Calculated properties

* Li5TaO5 (C2/m): GW (G0W0@r2SCAN) theoretical least direct gap 6.60 eV, quasiparticle weight at valence top 0.77, quasiparticle weight at conduction bottom 0.81, theoretical band gap with spin-orbit coupling 6.33 eV, theoretical least direct gap with spin-orbit coupling 6.50 eV
* InS (R-3m): HSE06 theoretical least direct gap 1.38 eV, theoretical band gap with spin-orbit coupling 0.69 eV [measured: InS (orthorhombic, Pnnm): smallest direct gap = 2.58 eV (single crystal, 10 K, optical absorption); InS (β, orthorhombic, Pnnm): band gap = 2.07 eV (indirect)]
* CoGaAlO4 (P4122): HSE06 theoretical least direct gap 4.16 eV
* rhombohedral ErOF (R-3m): HSE06 (remark: 4f levels left out) theoretical least direct gap 6.87 eV
* rhombohedral CsLi3TiS4 (R3m): HSEsol theoretical least direct gap 4.19 eV, density 2.33 g/cm³
* trigonal CaAs2O6 (P-31m): r2SCAN theoretical least direct gap 4.81 eV
* rhombohedral MgIn2I6 (R3): r2SCAN+rVV10 theoretical least direct gap 1.46 eV, theoretical band gap with spin-orbit coupling 1.30 eV
* orthorhombic LiMnO4 (Cmcm): HSE06 theoretical least direct gap 2.70 eV, theoretical band gap with spin-orbit coupling 2.64 eV